{"formula": "Bi₁₂SbO₂₀", "sg": "No. 197", "xc": "DFT (r2SCAN)", "smallest eigenvalue of the plasma frequency tensor [eV]": 1.50, "ratio of the second-largest to the largest principal plasma energy": 1, "solar-weighted absorptance of a planar surface [%]": 83, "luminous transmittance in daylight (10 nm film) [%]": 91, "negative of the ratio of the real to the imaginary part of the permittivity at 633 nm": 0.00, "R(633 nm) [%]": 14}
{"formula": "Sn₄Cu₄Ca₃", "sg": "No. 71", "xc": "DFT (r2SCAN)", "calculated density [g/cc]": 5.99}
{"formula": "NiAs-type ScTe", "sg": "P63/mmc", "case": "at 600 K", "xc": "r2SCAN+rVV10", "phonon frequency at which cumulative κ_lat reaches 50% of the total [1/cm]": 63, "phonon frequency at which cumulative κ_lat reaches 90% of the total [1/cm]": 111}
{"formula": "Rb₂Pt(CN)₄ (rubidium platinocyanide)", "sg": "No. 74", "case": "H in an interstitial position (Hᵢ)", "xc": "r2SCAN with HSE06 band edges", "no. of unpaired e⁻ (charge +1)": 0.00, "no. of unpaired e⁻ (charge 0)": 1, "no. of unpaired e⁻ (charge -1)": 0.00}
{"formula": "Mg₇P₂O₁₆H₈", "sg": "No. 14", "xc": "DFT (r2SCAN)", "B_0 [GPa]": 90}
{"formula": "CaV₂O₉P₂", "sg": "No. 62", "xc": "r2SCAN+U", "V/N [Å³ per atom]": 12.0, "lab value": "volume = 11.91 Å³/atom (diffraction)"}
{"formula": "PN₂H (phosphorus nitride imide)", "sg": "No. 19", "xc": "DFT (r2SCAN)", "remark": "without LO-TO splitting", "top zone-centre optical mode [1/cm]": 3420}
{"formula": "PtBa₃", "sg": "No. 65", "xc": "r2SCAN+rVV10", "remark": "elastically unstable", "stiffness matrix element C11 [GPa]": 34.9, "stiffness matrix element C12 [GPa]": 8.8, "stiffness matrix element C13 [GPa]": 4.4, "stiffness matrix element C22 [GPa]": 17.5, "stiffness matrix element C23 [GPa]": 5.3, "stiffness matrix element C33 [GPa]": 30.3}
{"formula": "PdRu₃Zr₂Si₃", "sg": "No. 38", "xc": "DFT (r2SCAN)", "a-axis lattice constant [Å]": 3.764, "unit-cell parameter b [Å]": 10.88, "c-axis lattice parameter [Å]": 6.668, "calculated density [g/cc]": 8.224, "average nearest-neighbor distance [Å]": 2.520}
{"formula": "Pd5GeBi", "sg": "P4/mmm", "xc": "DFT (r2SCAN)", "calculated density [g/cc]": 11.47, "formation energy ΔE_cp relative to the most competing phases [meV atom⁻¹]": -1, "cohesive energy E_c [eV/atom]": 4.18, "DOS at the Fermi level [per eV per atom]": 0.39}
{"formula": "Mn2TeO6", "sg": "Pbcm", "xc": "r2SCAN+U", "⟨q_Bader⟩(Mn) [e]": 1.90, "⟨q_Bader⟩(Te) [e]": 3.43, "⟨q_Bader⟩(O) [e]": -1.20}
{"formula": "SnMnRbBr₅", "sg": "No. 15", "xc": "r2SCAN+U+rVV10", "m* of holes at 3° from the c-axis [mₑ]": 0.48, "hole effective mass along b [mₑ]": 3.2, "m_h* (3° from a*) [mₑ]": 6.6}
{"formula": "GaScBr₄", "sg": "No. 12", "xc": "r2SCAN+rVV10", "m* of holes at 8° from the c-axis [mₑ]": 0.30, "hole effective mass along b [mₑ]": 0.84, "m_h* (8° from a*) [mₑ]": 1.9}
{"formula": "Al₂HfSc", "sg": "No. 65", "xc": "DFT (r2SCAN)", "absorption cross section per particle volume (C_abs/V) for a small sphere immersed in water, 400 to 700 nm [μm²/μm³]": 17, "absorption cross section per particle volume (C_abs/V) for a small sphere immersed in water, 700 to 1350 nm [μm²/μm³]": 6.1}
{"formula": "AgTa", "sg": "No. 129", "xc": "DFT (r2SCAN)", "V/N [Å³ per atom]": 17.7}
{"formula": "GaIrFe", "sg": "No. 189", "xc": "DFT (PBEsol)", "S-wave velocity of the polycrystalline material [km/s]": 2.284, "Debye temperature from elastic constants [K]": 320.8}
{"formula": "AlIr₂Mg₄Si", "sg": "No. 187", "xc": "DFT (r2SCAN)", "spectral position of the reflectivity minimum [nm]": 570, "reflectivity at the dip [%]": 44}
{"formula": "VLuF₆", "sg": "No. 12", "xc": "r2SCAN+U", "electric field gradient (EFG) V_zz at lutetium nuclei [×10²¹ V/m²]": 0.69, "asymmetry parameter η of the Lu EFG tensor": 0.09, "absolute value of eQV_zz/h at the lutetium nucleus [MHz]": 58.1, "max. NQR freq. (Lu) [MHz]": 12.4, "electric field gradient (EFG) V_zz at vanadium nuclei [×10²¹ V/m²]": 8.49, "asymmetry parameter η of the V EFG tensor": 0.06}
{"formula": "Zn₄Cd₄S₃Se₅", "sg": "No. 156", "case": "Mg on the Zn site (MgZn) (site 2 of 4), site fraction 1/12", "xc": "DD-r2SCANH", "calculated maximum gap around the Fermi energy [eV]": 2.247, "calculated occupied-unoccupied gap [eV]": 2.247}
{"formula": "K₃PS₄ (potassium tetrathiophosphate)", "sg": "No. 62", "case": "at a temperature of 300 K", "xc": "r2SCAN+rVV10", "phonon frequency at which cumulative κ_lat reaches 50% of the total [1/cm]": 34, "phonon frequency at which cumulative κ_lat reaches 90% of the total [1/cm]": 102}
{"formula": "SnGeSe₂", "sg": "No. 26", "case": "at a temperature of 300 K", "xc": "r2SCAN+rVV10", "a-axis phonon thermal conductivity κ_ph [W m⁻¹ K⁻¹]": 3.4, "LTC along the b-axis [W m⁻¹ K⁻¹]": 1.5, "lattice thermal conductivity along the c axis [W m⁻¹ K⁻¹]": 1.0}
{"formula": "Al₈Rh₂Si", "sg": "No. 12", "xc": "DFT (r2SCAN)", "absorptive part of the interband relative permittivity at 3 eV": 27, "absorptive part of the interband relative permittivity at 5 eV": 9.4}
{"formula": "AlMn₈Zr₂Hf(20-1)", "sg": "No. 8", "xc": "DFT (r2SCAN)", "surface energy [J m⁻²]": 1.95}
{"formula": "In₅AlCa", "sg": "No. 123", "xc": "vdW-DF", "DOS within ~0.2 eV of E_F [states/eV per atom]": 0.369}